composition, source, unit-cell volume [Å³]
"Tl (bcc, Im-3m, 2 atoms per cell, above 230 °C)", lab-measured, 58.14
"Lu (α, hP2, P63/mmc, 2 atoms per cell, 298 K)", lab-measured, 59.05
"NaPF6 (cubic, Fm-3m, Z = 4)", lab-measured, 440.7
"HfV2Ga4 (I4/mmm, 14 atoms per cell, experimental value quoted from Grin et al.)", lab-measured, 216.3